Calculated properties

In experiments on NpOs2 (Fd-3m), the ordered moment is 0.4 μB (polycrystal, for Np, Mössbauer hyperfine field) and the saturation moment per atom is 0.13 μB (Laves). We ran DFT-PBE on NpOs₂ [Fd3̄m] and found that its maximum on-site magnetic moment is 3.07 μ_B, its magnetic polarization J is 0.00 T, its abs(P(EF)) is 0.0 % and its energy of the lowest non-ferromagnetic order relative to the ferromagnetic state is -10 meV per magnetic atom.